First-principles data

DFT-HSE06 run on Sr6N3BrF2 (space group P-3m1) finished: calculated band-gap energy = 2.61 eV
r2SCAN+U run on CaFeF5 (space group #14), at 300 kelvin finished: wavenumber below which vibrational modes carry 50% of the heat current = 44 cm^-1, wavenumber below which vibrational modes carry 90% of the heat current = 309 cm^-1
DFT-r2SCAN run on α-NaAlO2 (space group R-3m), at 300 K finished: wavenumber below which vibrational modes carry 50% of the heat current = 194 cm^-1, wavenumber below which vibrational modes carry 90% of the heat current = 404 cm^-1
r2SCAN+U run on CuMn(PO4)2 (space group #11), at 300 kelvin finished: a-axis phonon thermal conductivity κph = 1.6 W m⁻¹ K⁻¹, LTC along the b-axis = 4.4 W m⁻¹ K⁻¹, lattice thermal conductivity along [001] = 3.5 W m⁻¹ K⁻¹
r2SCAN+rVV10 with HSE06 band edges run on α-Ti3AlC2 (0001) on cubic SrS (100) (remark: this method failed a lab check: a barrier's change between two metals on one substrate) finished: Schottky barrier height for electrons = 0.0456 eV, Schottky barrier height for holes = 3.37 eV
r2SCAN+rVV10 run on La3N (space group #193) finished: mean atomic volume = 29.9 Å³ per atom
DFT-r2SCAN run on Ni2Cu2Ga (space group C2/m) finished: partial DOS of Ni 3d states at EF per eV and Ni atom = 0.76, partial DOS of Cu 3d states at EF per eV and Cu atom = 0.13, partial DOS of Ga 4s states at EF per eV and Ga atom = 0.089, partial DOS of Ga 4p states at EF per eV and Ga atom = 0.33
DFT-r2SCAN run on Sr3ScTi2O9 (space group #164) (remark: metallic, and in good metals electrons carry most of the heat) finished: Pugh ratio (K/G) = 1.67, P-wave velocity VP = 7.80 km/s, transverse sound velocity = 4.50 km/s, Debye velocity = 5.00 km/s, Debye temperature TD = 641 K, amorphous limit of the lattice thermal conductivity = 1.7 W m⁻¹ K⁻¹
DFT-r2SCAN run on Fe3Cu4 (space group #146) finished: D_calc = 8.472 g/cm³, mean nearest-neighbour (NN) spacing = 2.511 Å, lattice parameter a = 6.713 Å, unit-cell parameter c = 6.354 Å, mean bond length between the Cu site and its 12 nearest neighbours = 2.556 Å
DFT-r2SCAN run on BaPdCm2O5 (space group P4/mbm) finished: energy above the convex hull = 0.0 meV/atom, cohesive energy Ec = 5.89 eV atom⁻¹, D_calc = 10.23 g/cm³, total magnetic moment = 0.00 μB per formula unit, formation energy with SOC = -2.774 eV atom⁻¹
r2SCAN+rVV10 run on C4H2BrIN2 (space group Pnma) finished: EFG tensor eigenvalue Vzz for I = 109 ×10²¹ V/m², ηQ(I) = 0.15, magnitude of the I quadrupole coupling constant = 1807 MHz, highest ν_NQR(I) = 540 MHz, EFG tensor eigenvalue Vzz for Br = 77.6 ×10²¹ V/m², ηQ(Br) = 0.04
DFT-r2SCAN run on Sr3Pd2Sn4 (space group #12) finished: partial DOS of Sr 4d states at EF per eV and Sr atom = 0.21, partial DOS of Pd 4d states at EF per eV and Pd atom = 0.091, partial DOS of Sn 5s states at EF per eV and Sn atom = 0.029, partial DOS of Sn 5p states at EF per eV and Sn atom = 0.24
r2SCAN+rVV10 run on Ba3NBr3 (space group #12) finished: electron effective mass m* = 0.41 m0
HSE12 run on indium bismuthide (space group #129), +0.8% (110) biaxial strain (remark: doubtful: the k-mesh, or the interpolation on it, may be too coarse) finished: DOS within ~0.2 eV of EF = 0.101 states/eV per atom
r2SCAN+D3(BJ)-ATM run on NbWS2Te2 (space group Cm), sheet, 2 layers finished: DOS within ~0.2 eV of EF = 0.589 states/eV per atom
r2SCAN+rVV10 run on Ba3EuBr8 (space group #139) finished: opposite-spin valence band edge below the VBM = 3.16 eV, absolute difference between majority- and minority-spin CBM energies = 0.12 eV
DFT-r2SCAN run on CaMgPt2Si2 (space group #164), (0001) surface, PtSi-terminated, with Mg beneath and, on the other side, Ca-terminated, with PtSi beneath finished: average surface energy = 1.19 J m-2, average isotropic surface stress (positive = tensile) = 0.1 N/m
r2SCAN+rVV10 run on cadmium diarsenide (space group #98), neutral V(As), As-rich finished: unrelaxed formation energy E_f = 2.77 eV
r2SCAN+rVV10 run on KDyS2 (space group R-3m), at 300 K finished: lattice thermal conductivity = 5.2 W m⁻¹ K⁻¹, lattice thermal conductivity κ_pure of isotopically pure material = 5.3 W m⁻¹ K⁻¹, phonon thermal conductivity for a grain size of 100 nm = 3.6 W m⁻¹ K⁻¹, phonon thermal diffusivity Dph = 3.4 mm²/s, volumetric heat capacity at constant volume = 1.53 MJ/(m³ K), anharmonic linewidth/frequency (heat-capacity-weighted, %) = 1.4
DFT-PBEsol run on A15 trimolybdenum silicide (space group #223) finished: ΔHf = -0.37 eV atom⁻¹ [observed: formation enthalpy -125 kJ/mol (at 298 K, by combustion calorimetry)]
DFT-r2SCAN run on KLiO (space group #62) finished: energy above the convex hull = 11 meV/atom, cohesive energy Ec = 3.32 eV atom⁻¹, D_calc = 2.30 g/cm³
r2SCAN+D3(BJ) run on C14H12F4Br2N2 (space group P21/c) (remark: doubtful: the cell isn't fully relaxed) finished: hole conductivity effective mass (directional harmonic mean) = 4.364 m0
DFT-r2SCAN run on Y2TiIr4Ga3 (space group #115) finished: 4s-projected electron count per Ga site in the occupied bands = 1.2, mean energy of the filled gallium 4s states measured from the Fermi level = -7.36 eV, 4p-projected electron count per Ga site in the occupied bands = 2.4, mean energy of the filled gallium 4p states measured from the Fermi level = -3.42 eV
DFT-r2SCAN run on BaWS4 (space group #88) finished: hole conductivity effective mass (directional harmonic mean) = 1.412 m0